* Bi2Ge2O7 [C2/m]: r²SCAN (remark: elastically unstable) second-order elastic constant C11 256 GPa, second-order elastic constant C12 53.3 GPa, second-order elastic constant C13 98.6 GPa, second-order elastic constant C22 70.2 GPa, second-order elastic constant C23 68.7 GPa, second-order elastic constant C33 155 GPa
* Ti-Mo compound Ti3Mo [Immm, #71]: GGA-PBEsol crystallographic density D_x 6.19 g/cm^3, energy above the lowest-energy combination of other phases 16 meV atom⁻¹, total DOS at the Fermi energy 1.36 per eV per atom
* ZrTa3C4 [I4/mmm]: r²SCAN (remark: metallic, and in good metals electrons carry most of the heat) electronic thermal conductivity at 300 K from the Wiedemann–Franz law (PBEsol) 43 W m-1 K-1, B/G 1.42, v_l 7.02 km s⁻¹, S-wave velocity V_S 4.23 km s⁻¹, average sound velocity 4.68 km s⁻¹, T_Debye 617 K, κ_ph,min 1.7 W m-1 K-1
* SrC2O4·H2O [P-1, #2], n-type carriers: HSE06 + SOC thermopower at 900 K for a doping level of 1e+18 cm⁻³ -769 μV K⁻¹, thermopower at 900 K for a doping level of 1e+19 cm⁻³ -570 μV K⁻¹, thermopower at 900 K for a doping level of 1e+20 cm⁻³ -372 μV K⁻¹, thermopower at 900 K for a doping level of 1e+21 cm⁻³ -170 μV K⁻¹
* stannite-type Cu2CoSnSe4: r²SCAN closest Cu–Se contact distance 2.40 angstrom, closest Co–Se contact distance 2.41 angstrom, closest Sn–Se contact distance 2.59 angstrom
* yttrium zinc gallium germanide (Y3ZnGa3Ge2) [P-62m, #189], (10-10) face, 12.2 Å film: GGA-PBEsol E_surf 1.1 J m-2
* silver niobium telluride (AgNb2Te4) [Pm, #6]: r2SCAN+rVV10 second-order elastic constant C11 123 GPa, second-order elastic constant C12 29.5 GPa, second-order elastic constant C13 36.9 GPa, second-order elastic constant C22 83.9 GPa, second-order elastic constant C23 46.5 GPa, second-order elastic constant C33 81.9 GPa
* thulium cobalt boride (TmCo4B4) [P4_2/nmc, #137]: r²SCAN volume 9 Å3/atom
* Bi2Cu5B4O14 [P-1]: r²SCAN second-order elastic constant C11 74.6 GPa, second-order elastic constant C12 43.4 GPa, second-order elastic constant C13 48.0 GPa, second-order elastic constant C22 140 GPa, second-order elastic constant C23 50.5 GPa, second-order elastic constant C33 175 GPa
* amorphous Ge0.3Te0.21S0.49: r²SCAN (remark: a learned potential made the glass) static relative permittivity 8.73
* Ca-Mg-In compound Ca4MgIn3 [R-3m, #166]: rev-vdW-DF2 volume 29 Å3/atom
* TlCuCd2Sb2Se4S2 [I-42m, #121]: r²SCAN volume 28 Å3/atom
* In6GaBi4 [P-6m2]: r2SCAN+rVV10 volume 29 Å3/atom
* Ca4MgSi2N6 [Fddd]: r²SCAN bulk modulus K 107 GPa
* iridium sulfide (Ir2S3) [Pbcn, #60], neutral iridium vacancy, Ir-rich: r²SCAN unrelaxed E_form 3.22 eV
* strontium silicide (SrSi2) [P6_3/mmc, #194]: r²SCAN ΔH_f -0.4 eV/atom; vs observed: SrSi2 (I41/amd): formation enthalpy = -120.9 kJ/mol (298 K, Knudsen effusion mass spectrometry and weight loss)